tetragonal MgF2(100)/orthorhombic TlI(010) / r²SCAN+rVV10 with HSE06 band edges / valence offset (film less substrate): -5.84 eV
RbCuMoBr6 (C2) / r²SCAN+U+rVV10 / electron mass (along b): 4.4 m_e
monoclinic HfO2, Mg-Mg pair (Mg_Hf–Mg_Hf) / DFT-r2SCAN (remark: the host may rearrange around Mg_Hf–Mg_Hf(-1)) / binding energy (positive if they attract) (Mg_Hf(-1) + Mg_Hf(0) → Mg_Hf–Mg_Hf(-1)): 1.08 eV
F-43m HfPdSn(100) on P4/nmm Bi2OS2(001) / r²SCAN+rVV10 / work of separation: 1.61 J/m² / shortest distance across: 2.41 Å
CaMg2Se3 (Immm) / PET-MAD-S 1.6 (machine-learned potential) / shear modulus (Hill average): 38.50 GPa / Young's modulus (Hill average): 95.09 GPa / highest zone-centre vibration of the computed cell: 247.4 cm⁻¹ / Poisson's ratio (Hill average): 0.235 / longitudinal speed of sound in a polycrystal: 5.262 km/s / transverse speed of sound in a polycrystal: 3.098 km/s
InIrSe3 (R-3) / DFT-r2SCAN / distance to the next valence band: 0.26 eV
LiTlHPO3 (C2), Tl vacancy defect, in equilibrium with the competing phases the host would decompose into / r²SCAN+rVV10 with HSE06 band edges (remark: further charges may be stable) / formation energy with Fermi level at valence band top (charge -1): 3.52 eV / formation energy with Fermi level at valence band top (charge -2): 8.46 eV / formation energy with Fermi level at valence band top (charge -3): 13.69 eV
Sr11Re4O24 (I41/a) / DFT-r2SCAN / net spin moment (with spin-orbit coupling): 1.87 μB per formula unit
AlOCl/WSTe bilayer / r²SCAN+rVV10 with HSE06 band edges / electron barrier from the lower sheet into the upper: 1.52 eV
Ba2Zn3 (R-3m) / DFT-HSE06 / lowest optical phonon at the zone centre (negative if imaginary): 47.68 cm⁻¹
Zn4In2O7 (P63/mmc), electrons / r²SCAN with spin–orbit coupling / Seebeck coefficient at 900 K (doping 1e+18 per cm³): -418 μV/K / Seebeck coefficient at 900 K (doping 1e+19 per cm³): -225 μV/K
SiSe2 (I-42d) / DFT-r2SCAN / volume: 26.4 Å³ per atom; vs observed: SiSe2 (Ibam): volume = 28.25 Å³/atom (diffraction)
PbZnSnTe3 (Imm2) / DFT-PBEsol / lowest optical phonon at the zone centre (negative if imaginary): -82.72 cm⁻¹
NiCo5S8 (F-43m), temperature: 300 K / DFT-r2SCAN / cubic forces at classical thermal displacements percent of harmonic: 17 / four phonon percent of heat carrying phonons scattering: 3 / tunnelling percent of conductivity: 1
GaSi23 (Pm-3n) / DFT-r2SCAN / bulk modulus: 83 GPa
stannite Cu2CdSnTe4, Mn incorporated on the Cd sublattice, substitution level 1/4 / N12 (remark: doubtful: the moment doesn't fit the electron count, so bands are partly filled on this k-mesh) / net spin moment of the cell: 4.892 μB / largest spin moment on one atom: 4.039 μB
C6H5F (P43212) / r²SCAN+rVV10 / mean Bader basin volume (C): 11.0 Å³ / mean Bader basin volume (H): 6.4 Å³ / mean Bader basin volume (F): 15.6 Å³
Th3ZrC4 (R-3m), (01-18) face / DFT-r2SCAN / surface energy: 0.88 J/m²
AgP3O9 (C2221), temperature: 300 K / DFT-r2SCAN / lattice thermal conductivity within one 100 nm grain (a): 1.3 W/(m K) / lattice thermal conductivity within one 100 nm grain (b): 1.5 W/(m K) / lattice thermal conductivity within one 100 nm grain (c): 1.5 W/(m K)
Li2CaRuCl8 (P-1) / r²SCAN+rVV10 / distance to the next valence band of its spin: 0.44 eV
W3Ta (R-3m) / DFT-HSE06 / density of states within about 0.4 eV of the Fermi level: 0.324 states/eV per atom
AlGeTaO6 (P42nm), (1 1 0) face / DFT-r2SCAN / surface ionization energy: 7.54 eV
YScGe2O7 (C2), hole carriers / HSE06 with spin–orbit coupling / Seebeck coefficient at 600 K (doping 1e+18 per cm³): 749 μV/K / Seebeck coefficient at 600 K (doping 1e+19 per cm³): 551 μV/K / Seebeck coefficient at 600 K (doping 1e+20 per cm³): 354 μV/K / Seebeck coefficient at 600 K (doping 1e+21 per cm³): 170 μV/K
AgH2Cl4 (P-1) / r²SCAN+rVV10 / formation energy: -0.59 eV per atom
InTiF5 (Immm) / r²SCAN+U with spin–orbit coupling / undoped Seebeck coefficient (900 K): 607 μV/K
Ca8Ni2Ag (P-1) / DFT-r2SCAN (remark: metallic, and in good metals electrons carry most of the heat) / bulk over shear modulus: 2.16 / longitudinal sound speed: 3.93 km/s / transverse sound speed: 2.11 km/s / mean sound speed: 2.35 km/s / Debye temperature: 222 K / minimum lattice thermal conductivity: 0.45 W/(m K)
ordered SnTe0.2S0.8 (Cmc21), temperature: 300 / r²SCAN+rVV10 / lattice thermal conductivity in its best direction at 300 K by the Boltzmann equation in r2SCAN: 1.90 W/(m K) / mean lattice thermal conductivity with one isotope of each element at 300 K by the Boltzmann equation in r2SCAN: 1.33 W/(m K) / share of the heat-carrying phonons' scattering that is by four-phonon collisions at 300 K by the Boltzmann equation in r2SCAN: 11.2 % / free path beyond which half of the heat is carried at 300 K by the Boltzmann equation in r2SCAN: 40.0 nm / lattice thermal conductivity along a at 300 K by the Boltzmann equation in r2SCAN: 1.90 W/(m K) / lattice thermal conductivity along b at 300 K by the Boltzmann equation in r2SCAN: 0.78 W/(m K)
PbZnTe2 (P3m1), sheet, 2 layers / r²SCAN+D3(BJ) / cleavage energy: 0.26 J/m²
FeAsO4 (P3121) / r²SCAN+U / field gradient Vzz (Fe): 2.32 ×10²¹ V/m² / field gradient's asymmetry (Fe): 0.74 / field gradient Vzz (As): -1.02 ×10²¹ V/m² / field gradient's asymmetry (As): 0.31 / quadrupole coupling size (As): 7.64 MHz / highest NQR line (As): 3.88 MHz
RaSr3Br8 (I4/mmm) / r²SCAN+rVV10 / energy above hull: 33 meV/atom / cohesive energy: 4.03 eV/atom / density: 4.47 g/cm³ / formation energy with spin-orbit coupling: -2.410 eV/atom
Na2CaFeCl6 (P1) / r²SCAN+U shifted to the HSE06 gap / onset of direct absorption at 1 per μm: 5.28 eV / calculated onset above band gap: 1.30 eV / onset of direct absorption at 10 per μm: 5.52 eV / direct absorption at 589 nm: 0.00 per μm / efficiency of an ideal solar cell 0.5 μm thick by direct absorption: 0.0 %
WSi (P4/nmm) / PBEsol with spin–orbit coupling / resistivity at 300 K (a): 17 μΩ cm / resistivity at 300 K (c): 17 μΩ cm